Computed values

Nb2GeSe2 (R-3m) was studied in PBEsol+DMFT, where its Sommerfeld coefficient γ equals 7.190 mJ/(mol K²).
Rh2CoAl3 (P4/mmm) was studied in PBEsol+DMFT, where its Sommerfeld coefficient γ equals 6.714 mJ/(mol K²).
Within PBEsol+DMFT, LaTi5Al4 (P4/mmm) is found to have a Sommerfeld coefficient γ of 33.74 mJ/(mol K²).
Within PBEsol+DMFT, tetragonal Cr2B is found to have a Sommerfeld coefficient γ of 8.262 mJ/(mol K²). Experiment gives Cr2B (Fddd) a Sommerfeld coefficient of 11.1 mJ/(mol K²) (from 2 to 10 K, from the heat capacity, on a polycrystal).
Within PBEsol+DMFT, Ni2Cu2Al3 (R3m) is found to have a Sommerfeld coefficient γ of 10.787 mJ/(mol K²).
VRh6In (P4/mmm) was studied in PBEsol+DMFT, where its Sommerfeld coefficient γ equals 23.600 mJ/(mol K²).
Within PBEsol+DMFT, ZrMo6P4 (P-6m2) (on the lattice of ZrFe6P4) is found to have a Sommerfeld coefficient γ of 19.84 mJ/(mol K²).
Within PBEsol+DMFT, TiGe2 (I4/mmm) is found to have a Sommerfeld coefficient γ of 7.443 mJ/(mol K²).
The (100) surface plane of SrCo2PAs (I4mm) (5.7 Å film) was studied in PBEsol+DMFT, where its Sommerfeld coefficient γ equals 22.130 mJ/(mol K²).
Within PBEsol+DMFT, Ti4GaCuZn6 (P2/c) (2 + 2 superlattice) is found to have a Sommerfeld coefficient γ of 67.20 mJ/(mol K²).
Within PBEsol+DMFT, LaPd5Ge2 (C2/m) is found to have a Sommerfeld coefficient γ of 8.776 mJ/(mol K²).
Within PBEsol+DMFT, TiP4 (Cmmm) is found to have a Sommerfeld coefficient γ of 5.550 mJ/(mol K²).
Within PBEsol+DMFT, Ni4AlGe3 (Im-3m) is found to have a Sommerfeld coefficient γ of 8.552 mJ/(mol K²).
α-Sr2VO4 (I4/mmm) (+2% biaxial strain in the (001) plane) was studied in PBEsol+DMFT, where its Sommerfeld coefficient γ equals 36.351 mJ/(mol K²).
Within PBEsol+DMFT, Ni3PdCu (Cmcm) is found to have a Sommerfeld coefficient γ of 80.85 mJ/(mol K²).
TaNbWMo (P4/nmm) was studied in PBEsol+DMFT, where its Sommerfeld coefficient γ equals 5.680 mJ/(mol K²).
Within PBEsol+DMFT, the (100) surface of YTi2Ga2 (I4/mmm) (8.0 Å film) is found to have a Sommerfeld coefficient γ of 36.500 mJ/(mol K²).
Within PBEsol+DMFT, A15 Nb3Pt is found to have a Sommerfeld coefficient γ of 17.252 mJ/(mol K²).
Within PBEsol+DMFT, La2CoPtGe4 (Amm2) is found to have a Sommerfeld coefficient γ of 9.864 mJ/(mol K²).
Within PBEsol+DMFT, RuTiAl (I4mm) (+4.5% shear strain between [110] and [001]) is found to have a Sommerfeld coefficient γ of 16.869 mJ/(mol K²).
Rh (P63/mmc) (+2% biaxial strain in the (0001) plane, other dimensions held) was studied in PBEsol+DMFT, where its Sommerfeld coefficient γ equals 4.411 mJ/(mol K²). Measurements on unstrained Rh (Fm-3m) find a Sommerfeld coefficient of 4.9 mJ/(mol K²) (from 1.2 to 2.0 K data).
Within PBEsol+DMFT, Fe5CoAl6 (Cmmm) is found to have a Sommerfeld coefficient γ of 79.69 mJ/(mol K²).
Within PBEsol+DMFT, TiNi2Si2 (Fmmm) is found to have a Sommerfeld coefficient γ of 9.280 mJ/(mol K²).
Ru5Pt4 (I4/mmm) was studied in PBEsol+DMFT, where its Sommerfeld coefficient γ equals 21.699 mJ/(mol K²).
Within PBEsol+DMFT, a (110) film of HfTa2Mn3 (about 9 Å thick) is found to have a Sommerfeld coefficient γ of 25.404 mJ/(mol K²).
A film, in (0001) orientation, of Ru2IrO6 (about 8 Å thick ({111} on the underlying cubic axes), with S for the outermost O) was studied in PBEsol+DMFT, where its Sommerfeld coefficient γ equals 23.103 mJ/(mol K²).
LaNdNi4Ge2Sb2 (Imma) was studied in PBEsol+DMFT, where its Sommerfeld coefficient γ equals 13.96 mJ/(mol K²).
The (001) surface plane of DyNiIn2 (Cmcm) (3.7 Å film) was studied in PBEsol+DMFT, where its Sommerfeld coefficient γ equals 11.392 mJ/(mol K²).
Within PBEsol+DMFT, Co2NiAl (P4/mmm) (at 12 GPa) is found to have a Sommerfeld coefficient γ of 40.16 mJ/(mol K²).
MnFe3Ni2 (C2/m) was studied in PBEsol+DMFT, where its Sommerfeld coefficient γ equals 77.76 mJ/(mol K²).
LaYPd2 (Fm-3m) was studied in PBEsol+DMFT, where its Sommerfeld coefficient γ equals 6.356 mJ/(mol K²).
Within PBEsol+DMFT, NdRh6Ge4 (P-6m2) is found to have a Sommerfeld coefficient γ of 10.36 mJ/(mol K²).